Calculations on monoclinic Au2Sr2Ba3 (C2/m) with DFT (r2SCAN) yield an elastic modulus c44 of 10.6 GPa, an elastic modulus c55 of 7.7 GPa, an elastic modulus c66 of 9.8 GPa, an elastic modulus c15 of 2.8 GPa, an elastic modulus c25 of -1.6 GPa and an elastic modulus c35 of 0.1 GPa.
Calculations on rock-salt yttrium monotelluride with r2SCAN+rVV10 yield a 4d-projected electron count per Y site in the occupied bands of 2.3, a 5s-projected electron count per Te site in the occupied bands of 1.6, a Te 5s-band center vs. EF (occupied states) of -13.04 eV, a 5p-projected electron count per Te site in the occupied bands of 4.5 and a Te 5p-band center vs. EF (occupied states) of -4.73 eV.
Calculations on Cr2Mn5N2 (C2/m) with DFT (r2SCAN) yield a magnitude of CQ(N) of 0.798 MHz and a highest-frequency N NQR line of 0.640 MHz.
Calculations on monoclinic RhLa6Se3S2 (C2/m) with r2SCAN+rVV10 yield an interband part of Im ε(ω) at a photon energy of 3 eV of 7.1 and an interband part of Im ε(ω) at a photon energy of 5 eV of 7.3.
Calculations on the (0001) surface of CaZr2O2 (R-3m) with DFT (r2SCAN) yield a surface energy σ of 1.4 J/m2.
Calculations on cubic AlCuNiNb (F-43m) with DFT-PBEsol yield a formation energy per atom of -0.3 eV atom⁻¹.
Calculations on tetragonal MnFr3F6 (I4/mmm) with r2SCAN+U yield an average Bader volume per Fr atom of 39.4 Å3, an average Bader volume per Mn atom of 7.5 Å3 and an average Bader volume per F atom of 16.3 Å3.
Experiment gives unstrained CeSi (Pnma) a volume of 24.42 Å³/atom (diffraction). With DFT-PBEsol, we obtain for orthorhombic cerium monosilicide (Pnma) (-0.8% uniaxial strain parallel to [010]) a volume of 22 Å3/atom.
With HSEsol, we obtain for Ba24In15AsP32 (P1) a formation energy per atom of -0.9 eV atom⁻¹.
With DFT (r2SCAN), we obtain for tetragonal In4IrRh3 (P4/mmm) an elastic modulus c11 of 273 GPa, an elastic modulus c12 of 109 GPa, an elastic modulus c13 of 156 GPa, an elastic modulus c33 of 219 GPa, an elastic modulus c44 of 90.3 GPa and an elastic modulus c66 of 80.4 GPa.
Calculations on C19H10BrCl3O (P-1) with hybrid DFT (HSE06) yield a computed minimum vertical gap between the valence and conduction bands of 3.13 eV and a computed band gap in the presence of spin-orbit coupling of 2.99 eV.
Calculations on ZrTi2Au6 (C2/m) with DFT (r2SCAN) yield a bare plasma frequency ωpl of 1.99 eV, an rms electron group velocity at EF of 2.04 ×10⁵ m/s, an electrical resistivity times electron MFP of 28.3 ×10⁻¹⁶ Ω m², a minimum unscreened plasma frequency of 1.80 eV, a largest intraband plasma frequency of 2.09 eV and a product of bulk resistivity and mean free path (ρ0λ) along the optimal axis of 26.8 ×10⁻¹⁶ Ω m².
Calculations on Hf2NiPt (Amm2) with DFT (r2SCAN) yield a 5d-projected electron count per Hf site in the occupied bands of 3.0, a Hf 5d-band center vs. EF (occupied states) of -2.69 eV, a 3d-projected electron count per Ni site in the occupied bands of 8.8, a Ni 3d-band center vs. EF (occupied states) of -2.22 eV, a 5d-projected electron count per Pt site in the occupied bands of 8.8 and a Pt 5d-band center vs. EF (occupied states) of -4.54 eV.
Calculations on monoclinic MnBi12O20 (C2) with r2SCAN with spin–orbit coupling yield a Mn orbital moment for magnetization along the b axis of -0.032 μ_B.
With DFT-PBEsol, we obtain for trigonal Nb2YK2CsO8 (P-3m1) (remark: doubtful: the cell and its end members may not have kept one structure) an E_mix (ref. K3YNb2O8 and Cs3YNb2O8, both P-3m1) of -12.65 meV/atom.
Calculations on Ba3SrGa2Sb2O12 (R3m) with evGW0 yield a computed band gap of 4.7 eV.
Calculations on hexagonal yttrium dialuminide (P6/mmm) (+2% biaxial strain parallel to (0001)) with DFT (r2SCAN) yield a lowest zone-center optical phonon frequency (negative if imaginary) of 166.4 1/cm.
Calculations on Zr3GaP (Cmcm) with DFT (r2SCAN) yield a Zr 4d projected DOS at the Fermi level (states/eV per Zr atom) of 0.70, a Ga 4s projected DOS at the Fermi level (states/eV per Ga atom) of 0.011, a Ga 4p projected DOS at the Fermi level (states/eV per Ga atom) of 0.25 and a P 3p projected DOS at the Fermi level (states/eV per P atom) of 0.039.
With DFT-PBEsol, we obtain for Rb3InI4 (Cmmm) (remark: without LO-TO splitting) a top zone-centre optical mode of 87 1/cm.
Calculations on TlHSe (P-1) with r2SCAN+D3(BJ) yield a volume of 26 Å3/atom.
With r2SCAN+rVV10, we obtain for monoclinic Cu2CaK2Br6 (C2/m) an effective hole mass parallel to b of 1.0 m0, a m* of holes at 13° from the a-axis of 3.6 m0 and a mh at 13° to the (001) plane normal of 16 m0.
With DFT (r2SCAN), we obtain for orthorhombic LiCs2H3 (Cmcm) a formation energy per atom of -0.3 eV atom⁻¹.
With DFT (r2SCAN), we obtain for CaIrSn5 (P4/mmm) an interband part of Im ε(ω) at a photon energy of 0.5 eV of 71, an interband part of Im ε(ω) at a photon energy of 0.75 eV of 58, an interband part of Im ε(ω) at a photon energy of 1 eV of 47, an interband part of Im ε(ω) at a photon energy of 1.25 eV of 35, an interband part of Im ε(ω) at a photon energy of 1.5 eV of 30 and an interband part of Im ε(ω) at a photon energy of 2 eV of 27.
With DFT (r2SCAN), we obtain for trigonal PtLaSbO6 (P312) a conduction-band Fröhlich electron–phonon coupling constant of 4.80, an electron polaron stabilization energy of 247 meV, an electron polaron effective mass of 12 m0 and an effective LO phonon energy ħω_LO of 48 meV.
With r2SCAN with HSE06 band edges, we obtain for Nb(Mo) in monoclinic Mo4BiCs5O16 (C2/c) (at (0.21, 0.31, 0.64), Wyckoff 8f) (remark: further charges may be stable) a charge-state transition level (+2/+1) referenced to the VBM of 0.76 eV, a charge-state transition level (+2/+1) under the CBM of 4.12 eV, a charge-state transition level (0/-1) referenced to the VBM of 1.50 eV and a charge-state transition level (0/-1) under the CBM of 3.37 eV.
Calculations on Ni on Cu's site in LiCuHgHfO4 (P2/m) with r2SCAN, against HSE06's band edges yield a donor depth below Ec of 2.21 eV, an acceptor ionization energy ΔEA from the valence band edge of 2.32 eV, an energy separation between the deepest defect level and the nearest band edge of 0.99 eV, an acceptor-related emission peak energy of 1.66 eV and a classical capture barrier of 1.25 eV.
Calculations on monoclinic ZrMg3Ca6Li2S12(132) (C2/m) with DFT (r2SCAN) yield a surface energy σ of 0.5 J/m2.
With DFT (r2SCAN), we obtain for orthorhombic Rh2NiMo (Pmmn) a 4d-projected electron count per Mo site in the occupied bands of 5.1, a Mo 4d-band center vs. EF (occupied states) of -3.25 eV, a 3d-projected electron count per Ni site in the occupied bands of 8.8, a Ni 3d-band center vs. EF (occupied states) of -1.99 eV, a 4d-projected electron count per Rh site in the occupied bands of 8.2 and a Rh 4d-band center vs. EF (occupied states) of -3.27 eV.
With hybrid DFT (HSE06), we obtain for tetragonal Au4NbMg3 (P4/mmm) (-1% biaxial strain parallel to (001)) a volume of 17 Å3/atom.
With hybrid DFT (HSE06), we obtain for GeAs2Te4 (R-3m) (-0.5% biaxial strain in the (0001) plane) a computed lowest direct bandgap of 0.543 eV.
With DFT (r2SCAN), we obtain for tetragonal Pt9TiSc2 (P4/mmm) a density of electronic states at εF of 0.55 per eV per atom.
With r2SCAN with HSE06 band edges, we obtain for O(i) in trigonal MgCa2O3 (P-3m1) (optimal growth conditions for forming the defect) (remark: further charges may be stable) a formation energy (EF = Eg/2) of 2.52 eV.